First-principles data

Crystal, Space group, experiment, Theory, r2SCAN-calculated heat capacity Cp at 300 K [J/(mol K)]
NaInS2, I-42d, -, "r2SCAN, quasi-harmonic to first order, at constant pressure", 92.4
RbTlPbO2, "C2/m, monoclinic", -, "r2SCAN+rVV10, quasi-harmonic to first order, at constant pressure", 117.0
corundum-type Ti2O3, R-3c, "heat capacity = 96.14 J/(mol K) (s-A (low-temperature), 298 K)", "r2SCAN+rVV10, quasi-harmonic to first order, at constant pressure", 97.5
MoZn9, P-3m1, -, "r2SCAN, quasi-harmonic to first order, at constant pressure, with the electrons' part, if any", 250
ordered Cs0.5K0.5MgF3, "P4/mmm, tetragonal", -, "r2SCAN, quasi-harmonic to first order, at constant pressure, with the electrons' part, if any", 113.0
NaNbSe2, P63/mmc, -, "r2SCAN+rVV10, quasi-harmonic to first order, at constant pressure", 94.4
lithium metaborate (LiBO2), "Pna2_1, orthorhombic", LiBO2 (P21/c): heat capacity = 59.8 J/(mol K) (298.15 K), "r2SCAN, quasi-harmonic to first order, at constant pressure, with the electrons' part, if any", 54.4
α-hexaboron monoxide (B6O), -, "B0.857143O0.142857 (alloy, R-3m): heat capacity = 10.24 J/(mol K) (298.15 K, calorimetric data of Tsagareishvili et al.)", "r2SCAN, quasi-harmonic to first order, at constant pressure, with the electrons' part, if any", 72.1